Formula	Symmetry	System	Theory	Remark	Result	experiment
PdPO4·H2O	C2/c, #15	-	r2SCAN	-	formation energy -1.39 eV per atom	-
marcasite-type OsP2	Pnnm, #58	-	r2SCAN+rVV10	-	volume 14.7 Å^3/atom	volume = 14.45 Å³/atom (120 K, diffraction)
body-centered tetragonal Sn	I4/mmm, #139	-	r2SCAN	-	spectral width of the hyperbolic regime 0.00 eV; ⟨ε2^inter⟩ (800–2500 nm) 27	-
MgV2O4	P1	-	r2SCAN+U	-	hole effective density of states (Nv) at 300 K 4e+20 cm⁻³; E(VB) − E(VB−1) in the spin channel of the valence-band maximum 0.08 eV; E_VBM − E_VBM(opposite spin) 0.08 eV	-
interface between Al(001) and YOF(0001) (rhombohedral oxyfluoride type)	-	-	r2SCAN+rVV10	-	interface distance d_int 2.19 Å	-
NiRhF6	R-3, #148	-1.2% biaxial strain in the (0001) plane	r2SCAN	-	volume 11.6 Å^3/atom	-
Sc2H2FBr3	P3m1, #156	+6.75% shear strain between [11-20] and [0001]	evGW@r2SCAN	-	calculated Eg (direct) 5.917 eV	-
In0.8125Ga0.1875As/In0.3125Al0.5625Ga0.125P0.625Sb0.375 on GaAs0.125Sb0.875(001)	-	-	HSE06+SOC	-	VBO (In0.8125Ga0.1875As relative to In0.3125Al0.5625Ga0.125P0.625Sb0.375) -0.0354 eV; calculated band gap of In0.8125Ga0.1875As 0.321 eV	-
ordered Ge0.375Sn0.375Si0.25	Cm, #8	+1.5% biaxial strain in the (001) plane	HSE06	-	volume 26.6 Å^3/atom	-
Sn4Bi	P21/c	-	r2SCAN+rVV10	-	Sn 5s projected DOS at the Fermi level (states/eV per Sn atom) 0.082; Sn 5p projected DOS at the Fermi level (states/eV per Sn atom) 0.38; Bi 6s projected DOS at the Fermi level (states/eV per Bi atom) 0.036; Bi 6p projected DOS at the Fermi level (states/eV per Bi atom) 0.46	-
orthorhombic perovskite CaZrO3(001) surface	-	outermost layer 2 O, subsurface O, from the bulk band edges	r2SCAN	-	surface IP 6.34 eV	-
BaAg3Sn	I4mm	-	r2SCAN	-	interband ε2 at 3 eV 7.4; interband ε2 at 5 eV 4.5	-
Na3BiSiO4(CO3)	P2_1/m, #11	-	r2SCAN shifted to the HSE06 gap	-	long-wavelength refractive index 1.75; clamped-ion dielectric permittivity ε(∞) 3.07; real refractive index (589 nm) 1.79; birefringence in the long-wavelength limit 0.047; Δn(589 nm) 0.044; constringence 30	-
LaRhC2	Amm2, #38	-	r2SCAN	-	ħω_p 1.54 eV; root-mean-square Fermi velocity 3.03 ×10⁵ m/s; figure of merit ρ0λ 65.6 ×10⁻¹⁶ Ω m²; smallest principal plasma frequency 1.31 eV; max. plasma freq. 1.67 eV; product of resistivity and electron mean free path along the most favourable axis 59.5 ×10⁻¹⁶ Ω m²	-
ZrSnS4	Pmn2_1, #31	-	r2SCAN+rVV10	-	ratio of bulk modulus to shear modulus 1.74; longitudinal wave speed cL 3.92 km/s; shear sound velocity 2.23 km/s; mean sound speed 2.48 km/s; θD 259 K; minimal lattice thermal conductivity (k_min) 0.57 W/m·K	-
TlSrPuBr6	P-31c, #163	-	r2SCAN+rVV10	-	convex hull distance ΔE_hull 65 meV/atom; cohesive energy per atom 3.71 eV per atom; calculated density 4.92 g/cm3; ΔHf (incl. SOC) -1.801 eV per atom	-
RbCuO	I4/mmm, #139	-	HSE06	-	calculated Eg^dir 2.75 eV	-
K2Zr(NH2)6	R-3c, #167	-	r2SCAN	-	electron polaron coupling constant α 5.36; electron-polaron binding energy Eb 212 meV; hole–LO-phonon Fröhlich coupling αh 7.14; mean LO phonon frequency ωLO 36 meV	-
CrZr31O15N33	P1, #1	neutral point defect V_N, N-rich	r2SCAN	-	defect formation enthalpy ΔHf 0.65 eV	-
BiZnVO5	P2_1/c, #14	-	r2SCAN	-	effective electron mass in the b direction 3.2 m_0; electron effective mass at 16° from the c axis 5.3 m_0; electron effective mass at 16° from the normal to the bc plane 19 m_0	-
IrCu4Ag4	I4/mmm, #139	-	optB88-vdW	-	calculated bandgap 0.00 eV	-
tetragonal YSi2	-	at 300 K	r2SCAN	-	median phonon mean free path for heat conduction 8.1 nm; median vg of heat-carrying phonons 2.9 km/s; median lifetime of the phonons responsible for heat conduction 2.5 ps	-
RaPb4S5	Immm, #71	-	r2SCAN+rVV10 shifted to the HSE06 gap	-	calculated optical absorption onset relative to Eg 0.16 eV; lowest photon energy with direct absorption coefficient α_dir ≥ 10 μm⁻¹ 2.37 eV; direct absorption coefficient at 589 nm 5.4 per μm; ideal PCE at 0.5 μm absorber thickness (direct transitions only) 25.3 %	-
La2Cr2B3	C2/m, #12	-	r2SCAN	-	formation energy -0.26 eV per atom	-
X2-Lu2SiO5	-	-	r2SCAN	-	specific heat c at T = 300 K 0.317 J g⁻¹ K⁻¹	-
KPuTiO5	C2/c	-	r2SCAN	-	convex hull distance ΔE_hull 76 meV/atom; cohesive energy per atom 5.84 eV per atom; calculated density 5.32 g/cm3; ΔHf (incl. SOC) -3.009 eV per atom	-
CaSc2Rh3	P4/mmm, #123	-	PET-OMat-S (machine-learned potential)	-	volume 17.9 Å^3/atom	-
PbZnSn2Cl8	P-1, #2	-	r2SCAN+rVV10	-	minimum Zn–Cl interatomic distance 2.39 Å; minimum Sn–Cl interatomic distance 2.57 Å; minimum Pb–Cl interatomic distance 2.88 Å	-
Ba2MgMoO6	Fm-3m	Li on Mg's site, in the growth that favours it most	r2SCAN with HSE06 band edges	-	defect formation energy of the -1 charge state for EF at the valence band edge 1.62 eV	-
amorphous Ge25Se75	-	-	r2SCAN+rVV10	a learned potential made the glass; its conductivities tend to be high	minimum thermal conductivity κ_min at 300 K from the Cahill model 0.25 W/m·K; high-temperature amorphous limit of thermal conductivity (Cahill–Pohl) 0.25 W/m·K; compressional wave velocity 2.16 km/s; shear wave velocity 1.17 km/s	-
NbIn2	P4/mmm, #123	-	r2SCAN	-	resistivity–mean free path product along the worst axis 83.7 ×10⁻¹⁶ Ω m²	-
Rb2Li5B7O14	Ama2, #40	-	r2SCAN	-	position of the strongest Raman peak 1518 cm^-1; percent of the area under the Raman spectrum due to the strongest band 10; scattering efficiency of the strongest Raman line 5.5 ×10⁻⁹ per cm per sr; combined scattering efficiency of all Raman-active modes 53 ×10⁻⁹ per cm per sr; average electronic contribution to the dielectric constant 2.44	-